orthorhombic cesium cadmium uranium telluride (CsCdUTe3) (Cmcm, No. 63) / r2SCAN+rVV10 / μ_0M: 0.15 T
tetragonal francium vanadium bromide (Fr2VBr6) (I4/mmm, No. 139) / r2SCAN+U+rVV10 / μ_0M: 0.038 T
Fe3Ge (I4/mmm) / r2SCAN meta-GGA / μ_0M: 1.84 T / spin polarization at the Fermi level: -37 %; vs measured: Fe3Ge (hexagonal DO19, P63/mmc): saturation moment per atom = 1.637 μB (5 K, VSM magnetometry)
orthorhombic intermetallic Y4ZnGa3 (Pmm2, No. 25) / r2SCAN meta-GGA / μ_0M: 0.052 T / spin polarization at the Fermi level: 23 %
orthorhombic intermetallic Ni3Cu (Pmm2, No. 25) / r2SCAN meta-GGA / μ_0M: 0.51 T / spin polarization at the Fermi level: -65 %
rhombohedral intermetallic NiPd2Cu (R-3m, No. 166) / r2SCAN meta-GGA / μ_0M: 0.29 T / spin polarization at the Fermi level: -61 %
hexagonal intermetallic EuAg5 (P6/mmm, No. 191) / r2SCAN meta-GGA / μ_0M: 0.67 T / spin polarization at the Fermi level: 32 %
Ce3Th3O11 (Pm) / r2SCAN+U / μ_0M: 0.090 T / spin polarization at the Fermi level: 100 %
CoNi (C2/m) / r2SCAN meta-GGA / μ_0M: 1.42 T / spin polarization at the Fermi level: -67 %; vs measured: CoNi (Fm-3m): saturation moment per atom = 1.2 μB (extrapolated to 0 K and infinite field, magnetic induction)
monoclinic lanthanum titanium oxide (La5Ti4O15) (P21/c, No. 14) / r2SCAN+U / μ_0M: 0.039 T
monoclinic barium silver germanide (Ba3Ag2Ge4) (C2/m, No. 12) / r2SCAN meta-GGA / μ_0M: 0.018 T / spin polarization at the Fermi level: 4 %
orthorhombic lithium silver zinc fluoride (Li2AgZnF8) (Cmmm, No. 65) / r2SCAN meta-GGA / μ_0M: 0.13 T / spin polarization at the Fermi level: -16 %
rhombohedral yttrium plutonium oxide (YPu3O8) (R-3m, No. 166) / r2SCAN+U / μ_0M: 0.83 T / spin polarization at the Fermi level: 100 %
triclinic silver vanadium oxide (AgV6O15) (P-1, No. 2) / r2SCAN+U / μ_0M: 0.045 T / spin polarization at the Fermi level: 100 %
trigonal rubidium thorium uranium oxide (Rb3ThU2O9) (P3m1, No. 156) / r2SCAN+U / μ_0M: 0.046 T
orthorhombic plutonium silicide (PuSi) (Pnma, No. 62) / r2SCAN meta-GGA / μ_0M: 1.54 T / spin polarization at the Fermi level: 47 %; vs measured: saturation moment per atom = 0.165 μB (saturation magnetisation)